DFT results

Ta₄Sr₃O₁₂ [#204] by r²SCAN -> states at Fermi level with spin-orbit coupling 0.18 per eV per atom
lithium metaniobate [#2] by DD-r2SCANH -> calculated band gap 6.27 eV [experiment: LiNbO3 (R3c): band gap 4.19 eV (ultraviolet reflectivity)]
CuBaAs₂ [#63], -1.5% biaxial strain in the (001) plane, other dimensions held by PBEsol -> density of states within about 0.2 eV of the Fermi level 0.326 states/eV per atom, energy relative to the unstrained cell 5.055 meV/atom, mean in-plane stress, positive in tension -2.543 GPa
Y2Ru2O7 [Fd-3m], -3% biaxial strain in the (001) plane by r²SCAN (remark: doubtful: the average over energy may be far from the value at the Fermi level itself, and can even change the other way) -> density of states within about 0.4 eV of the Fermi level 0.240 states/eV per atom
SnY₁₂Si₄S₂₈ [#1] by r²SCAN -> nearest neighbours (Si–S) 2.10 Å, nearest neighbours (Sn–S) 2.51 Å, nearest neighbours (Y–S) 2.68 Å
Mg₂La₂Te₅ [#26] by r2SCAN+rVV10 -> energy of formation -1.46 eV per atom
CuMg₃Ca [#65] by r²SCAN -> bulk modulus 40 GPa
Pd₄Sc₂LuSi₄ [#71] by r²SCAN -> resistivity times mean free path along worst axis 29.4 ×10⁻¹⁶ Ω m²
FeCu6Zn12 [R-3] by r²SCAN -> mean Bader charge (Fe) 0.19 e, mean Bader charge (Cu) -0.24 e, mean Bader charge (Zn) 0.11 e
NiYSi [#62] by r²SCAN -> electron phonon coupling lambda 0.45, three lowest branches share of lambda 18 %, superconducting temperature 0.75 K, superconducting temperature anisotropic 0.81 K, superconducting temperature by McMillan's formula 0.84 K, superconducting temperature by Allen and Dynes formula 0.86 K
AlCrUO6 [P-31c] by r2SCAN+U -> energy above hull 12 meV/atom, density 7.06 g/cm³
Ca₃SiO [#74], +2% uniaxial strain along [100] by PBEsol -> volume 20.6 Å³ per atom [experiment: unstrained Ca3SiO (Pnma): volume 20.98 Å³/atom (diffraction)]
Hf₃CaC₂N₂ [#194] by r²SCAN -> energy of formation -1.42 eV per atom
Bi₂Ba₃Te₂S₄ [#166] by HSE06 -> calculated layer band gap 1.88 eV
MoSn₂Ba₃O₉ [#12] by r2SCAN+U -> electron density of states mass 5.3 m_e, effective density of conduction states at 300 K 3.1e+20 per cm³, distance to the next conduction band of its spin 0.57 eV, hole mass 5.1 m_e, hole density of states mass 3.9 m_e, effective density of valence states at 300 K 2e+20 per cm³
WGaRb₂F₆ [#225] by r2SCAN+U -> nearest neighbours (W–F) 2.07 Å, nearest neighbours (Ga–F) 2.44 Å, nearest neighbours (Rb–F) 3.20 Å